{"compound": "LaCuSb2", "space_group": "No. 129", "method": "r2SCAN+rVV10", "net spin moment [Bohr magnetons per atom]": 0.0}
{"compound": "Na2NiAlO4", "space_group": "C2/m", "system": "double counting: following, kelvin: 600", "method": "PBEsol+DMFT at 600 K, paramagnetic", "DMFT band gap in the paramagnetic phase [eV]": 0.0, "maximum single-axis long-lived local moment of the paramagnetic phase from DMFT [Bohr magnetons]": 1.0, "highest DMFT-calculated instantaneous local moment along the quantization axis [Bohr magnetons]": 1.37}
{"compound": "Sr4PbFe3O12", "space_group": "No. 204", "method": "GGA-PBE", "atomic volume [Å^3/atom]": 13}
{"compound": "LiPd2H2", "space_group": "I4/mmm", "method": "PBEsol with the coupling to phonons", "Sommerfeld coefficient [mJ/(mol K²)]": 3.13}
{"compound": "FeAs2", "space_group": "Pnnm", "method": "r²SCAN", "density [g/cm³]": 7.59, "ΔE vs. competing phases [meV atom⁻¹]": -43, "cohesive energy of the solid [eV per atom]": 3.60, "experiment": "density = 7.4 g/cm³ (loellingite)"}
{"compound": "Cs3Y2PdSb3", "space_group": "No. 59", "method": "r2SCAN+rVV10", "density [g/cm³]": 5.23, "ΔE vs. competing phases [meV atom⁻¹]": 124, "cohesive energy of the solid [eV per atom]": 3.51}
{"compound": "ZnThSnBr8", "space_group": "P222", "method": "optB86b-vdW", "net spin moment [Bohr magnetons per atom]": 0.0}
{"compound": "rocksalt sodium fluoride", "system": "-3% strain along [110], no Poisson relaxation", "method": "PBE+D3", "harmonic average of the effective mass of holes over crystal directions [mₑ]": 2.331, "strain energy [meV atom⁻¹]": 3.123, "uniaxial stress (tension positive) [GPa]": -2.726}
{"compound": "Li2ZrN2", "space_group": "P-3m1", "method": "r²SCAN", "mean longitudinal optical phonon energy ħω_LO [meV]": 73, "high-frequency dielectric constant ε∞ used in the polaron model": 6.81, "static dielectric constant used in the polaron calculation": 36.1}
{"compound": "Rb2AgSbCl6", "space_group": "Fm-3m", "method": "HSE", "calculated band gap [eV]": 2.1}
{"compound": "C3H3S2Br", "space_group": "No. 63", "method": "r2SCAN+D4", "calculated smallest valence-to-conduction band separation at the same k-point [eV]": 1.55}
{"compound": "Pb4Hf3ZrS12", "space_group": "No. 6", "method": "WC", "remark": "doubtful: it includes the strain energy of another functional's geometry", "ΔHf [eV per atom]": -1.2}
{"compound": "LiFe5O8", "space_group": "F-43m", "system": "compare: structure", "method": "RPBE", "GGA-RPBE atomic volume [Å^3/atom]": 11.03, "ΔEf (RPBE) [eV per atom]": -1.198, "maximum local magnetic moment (RPBE) [Bohr magnetons]": 3.70, "experiment": "LiFe5O8 (P4332): volume = 10.32 Å³/atom (diffraction)"}
{"compound": "PrHg2", "space_group": "No. 191", "method": "r²SCAN", "ΔHf [eV per atom]": -0.6}
{"compound": "Pr2MgAu5Zn2", "space_group": "No. 166", "method": "r²SCAN", "density [g/cm³]": 11.36, "ΔE vs. competing phases [meV atom⁻¹]": 54, "D(EF) [per eV per atom]": 0.56}
{"compound": "CdSb2O6", "space_group": "P-31m", "method": "r2SCAN+rVV10", "density [g/cm³]": 6.57, "ΔE vs. competing phases [meV atom⁻¹]": 6, "cohesive energy of the solid [eV per atom]": 4.27}
{"compound": "NaMgVO4", "space_group": "Cmcm", "method": "HSE", "calculated band gap [eV]": 5.3}
{"compound": "CaC2-II", "space_group": "C2/c", "method": "HSE", "ΔHf [eV per atom]": 0.0, "experiment": "CaC2 (α): formation enthalpy = -62.8 kJ/mol (298 K)"}
{"compound": "cubic ReO3", "space_group": "Pm-3m", "system": "at 5 GPa", "method": "SevenNet-0 (machine-learned potential)", "atomic volume [Å^3/atom]": 13, "experiment": "ReO3 (Pm-3m) at ambient pressure: volume = 13.02 Å³/atom (diffraction)"}
{"compound": "red copper oxide (Cu2O)", "space_group": "No. 224", "method": "HSE", "ΔHf [eV per atom]": -0.5, "experiment": "formation enthalpy = -166.7 kJ/mol (cubic, 298 K)"}
{"compound": "Li5S2Br", "space_group": "No. 156", "method": "r²SCAN", "net spin moment [Bohr magnetons per atom]": 0.0}
{"compound": "Ru2AlSi", "space_group": "No. 123", "system": "superlattice with 2/2 periodicity", "method": "GGA-PBEsol", "calculated band gap [eV]": 0.0}
{"compound": "BaB2O3F2", "space_group": "P63cm", "method": "HSE", "calculated band gap [eV]": 8.8}
{"compound": "Cr2H5", "space_group": "C2/c", "method": "r²SCAN", "largest atomic magnetic moment [Bohr magnetons]": 2.23, "magnetisation μ0M [T]": 0.00, "energy gain of the FM state over the most stable alternative spin configuration [meV per magnetic atom]": -58.3}